Simulation summary

1. ordered MnSi0.5Ge0.5 (space group P21): r2SCAN meta-GGA density of states within about 0.2 eV of the Fermi level 0.355 states/eV per atom, spin polarisation near the Fermi level -30.08 %, largest spin moment on one atom 2.430 μB
2. Ag5Cu (space group P4/mmm), (110) surface, 6.0 Å film: GGA-PBEsol (remark: doubtful) density of states within about 0.2 eV of the Fermi level 0.355 states/eV per atom
3. HfRuRhGa (space group F-43m), under biaxial strain of +4.5% in the (001) plane, other dimensions fixed: r2SCAN meta-GGA density of states within about 0.2 eV of the Fermi level 0.139 states/eV per atom, energy relative to the unstrained cell 84.92 meV/atom, mean in-plane stress, positive in tension 17.98 GPa
4. Cu3Au-type Mn3Ge, uniaxially strained by +1.2% along [001]: SCAN+rVV10 density of states within about 0.2 eV of the Fermi level 0.746 states/eV per atom, mean Fermi velocity 1.549 10⁵ m/s, spin polarisation near the Fermi level -72.41 %, largest spin moment on one atom 2.337 μB [experimental value: unstrained Mn3Ge (Pm-3m): ordered moment = 0.87 μB (powder, for Mn, saturation magnetisation per Mn)]
5. InSn(11-20) (space group P-6m2), film 19.4 angstroms in thickness: optPBE-vdW (remark: doubtful) density of states within about 0.2 eV of the Fermi level 0.610 states/eV per atom
6. Si5GeC4 (space group Imm2), +2% uniaxial strain along [100], other dimensions held: r2SCAN meta-GGA density of states within about 0.2 eV of the Fermi level 0.070 states/eV per atom, energy relative to the unstrained cell 4.826 meV/atom, uniaxial stress, positive in tension 6.686 GPa
7. CaZr2Ir2 (space group I4/mmm), (001) biaxial strain, ε = -3%: GGA-PBEsol density of states within about 0.2 eV of the Fermi level 0.637 states/eV per atom, energy relative to the unstrained cell 20.57 meV/atom, mean in-plane stress, positive in tension -5.300 GPa
8. Ba2SrMg (space group P4/mmm): r2SCAN+D3(BJ) density of states within about 0.2 eV of the Fermi level 1.163 states/eV per atom, mean Fermi velocity 2.752 10⁵ m/s
9. In4BN4Sb (space group R3m), at p = 3 GPa: r2SCAN+SOC (remark: doubtful) density of states within about 0.2 eV of the Fermi level 0.096 states/eV per atom
10. Mn2Rh3Sb (space group P-3m1), (0001) biaxial strain, ε = +3%: r2SCAN meta-GGA density of states within about 0.2 eV of the Fermi level 0.300 states/eV per atom, spin polarisation near the Fermi level 74.74 %, largest spin moment on one atom 4.068 μB, energy relative to the unstrained cell 27.32 meV/atom, mean in-plane stress, positive in tension 9.314 GPa
11. SrAg2Ga (space group R-3m), +1.6% uniaxial strain along [1-100]: BLYP density of states within about 0.2 eV of the Fermi level 0.515 states/eV per atom, mean Fermi velocity 6.545 10⁵ m/s
12. Sc2AsSb (space group R-3m): TM density of states within about 0.2 eV of the Fermi level 0.190 states/eV per atom, mean Fermi velocity 6.695 10⁵ m/s, energy relative to the P63/mmc structure 10.08 meV/atom